With DFT (r2SCAN), we obtain for MoAl<sub>5</sub> [P321] an E<sub>form</sub> of -0.26 eV atom⁻¹.

Calculations on Sr<sub>2</sub>AuSn [P2<sub>1</sub>/m] with DFT (r2SCAN) yield a plasma frequency ω<sub>p</sub> of 2.33 eV, a Fermi-surface rms average of v<sub>F</sub> of 3.43 ×10⁵ m/s, a ρ<sub>0λ</sub> product of 33.0 ×10⁻¹⁶ Ω m², an ω<sub>p</sub>,min of 1.25 eV, a maximum plasma frequency of 3.28 eV and a ρ × λ (best axis) of 17.7 ×10⁻¹⁶ Ω m².

Calculations on Mg<sub>4</sub>In<sub>2</sub>Bi [I-42d] with DFT (r2SCAN) yield an unsigned quadrupole coupling constant (QCC) of In of 92.1 MHz, a maximum indium nuclear quadrupole resonance (NQR) frequency of 15.0 MHz, an EFG V<sub>zz</sub> (Bi) of 15.9 ×10²¹ V/m², an EFG asymmetry (Bi) of 0.00, an unsigned quadrupole coupling constant (QCC) of Bi of 163 MHz and a maximum bismuth nuclear quadrupole resonance (NQR) frequency of 27.1 MHz.

Calculations on Mg2HfIr3 [Cmmm] with DFT (r2SCAN) yield a volume-specific absorption cross-section σ<sub>abs</sub>/V of a small sphere in H₂O (400–700 nm) of 19 μm²/μm³ and a volume-specific absorption cross-section σ<sub>abs</sub>/V of a small sphere in H₂O (700–1350 nm) of 5.7 μm²/μm³.

With DFT (r2SCAN), we obtain for BaCu<sub>5</sub>Ga<sub>7</sub> [Imm2] a Ba 5d projected DOS at the Fermi level (states/eV per Ba atom) of 0.39, a Cu 3d projected DOS at the Fermi level (states/eV per Cu atom) of 0.091, a Ga 4s projected DOS at the Fermi level (states/eV per Ga atom) of 0.075 and a Ga 4p projected DOS at the Fermi level (states/eV per Ga atom) of 0.25.

With r2SCAN+D3(BJ)+SOC, we obtain for Ag substituting for Ir (6-fold site) in La3Ir7Pd2 [C2/m] (1 in 21) (remark: doubtful: it includes the strain energy of another functional's geometry) a substitution energy of 0.78 eV.

With DFT (r2SCAN), we obtain for V<sub>3</sub>Ga [Fm-3m] an energy offset ΔE to the next same-spin valence band of 0.42 eV.

With PBEsol+DMFT, we obtain for Co<sub>2</sub>Ga<sub>2</sub>Ge [P-3m1] a maximum PM-phase persistent d-shell moment of 0.148 μB, a largest equal-time local magnetic moment of any d shell of 1.363 μB and a ratio of the quasiparticle effective mass to the band mass of 1.342.

In the lab, C6H6O4 (P21) shows a = 5.753, b = 7.029, c = 7.815 Å (single crystal, 173 K, single-crystal X-ray diffraction, on the paper's own axes). With r2SCAN+D3(BJ), we obtain for C<sub>6</sub>H<sub>6</sub>O<sub>4</sub> [P2<sub>1</sub>] (under 2 GPa) a cell length a of 5.303 Å, a b of 6.950 Å, a c-axis length of 7.160 Å, a ρ<sub>calc</sub> of 1.795 g/cm3, an average nearest-neighbor distance of 1.162 Å and a min. H–1NN distance of 1.075 Å.

Experiment gives ZnS0.2Se0.8 (P63mc) a band gap of 2.84 eV (nanostructure, UV-vis absorption edge). Calculations on ordered ZnS<sub>0.2</sub>Se<sub>0.8</sub> [R3m] ((11-20) in-plane biaxial strain of +2.4%) with DD-RSH-CAM yield a calculated E<sub>g</sub> of 2.59 eV.

With DFT (r2SCAN), we obtain for Zr4AlGeC2 [P-6m2] an interband contribution to ε<sub>2</sub> at 0.5 eV of 31, an interband contribution to ε<sub>2</sub> at 0.75 eV of 30, an interband contribution to ε<sub>2</sub> at 1 eV of 31, an interband contribution to ε<sub>2</sub> at 1.25 eV of 25, an interband contribution to ε<sub>2</sub> at 1.5 eV of 23 and an interband contribution to ε<sub>2</sub> at 2 eV of 15.

Calculations on Pd<sub>3</sub>CoAg<sub>2</sub> [P4/mmm] with DFT-PBEsol yield a cell volume per atom of 14.6 A^3/atom.

Calculations on the LaLuO<sub>3</sub> (0001) surface [R-3] (10.2 Å thick film) with DFT-PBEsol yield a VBM depth below vacuum of 2.54 eV.

Calculations on CaCu2O2 [I41/amd] with DFT (r2SCAN) yield an elastic shear modulus of 31 GPa and an elastic modulus of 83 GPa.

With DFT (r2SCAN), we obtain for RuZn<sub>15</sub> [P-6m2] a reflection dip wavelength λ<sub>dip</sub> of 650 nm and a reflectance R(λ<sub>dip</sub>) of 56 %.

With DFT (r2SCAN), we obtain for La<sub>2</sub>Pd<sub>3</sub>Ga<sub>4</sub>Sn [P-4m2] a width of the hyperbolic region of 0.00 eV and a mean imaginary dielectric constant ε₂ due to interband transitions at wavelengths of 800 to 2500 nm of 34.